Simulation summary

[GW (G0W0@PBE)] LiBaF3 (Pm-3m), at 2 GPa: calculated bandgap energy = 9.94 eV; vs measured: LiBaF3 (Pm-3m) at ambient pressure: optical gap 10.08 eV (single crystal, VUV absorption edge)
[r²SCAN] Na2MgSi5O12 clinopyroxene: ΔHf = -2.89 eV/atom
[r²SCAN] Gd3CdC (Pm-3m): maximum on-site magnetic moment = 7.03 μB, μ0M = 2.13 T, magnitude of the spin polarization at the Fermi level = 23 %, min(E_non-FM) − EFM = 36 meV per magnetic atom
[PBE+D3(BJ)] SbPO4 (P2_1/m): cell volume per atom = 13.5 Å3/atom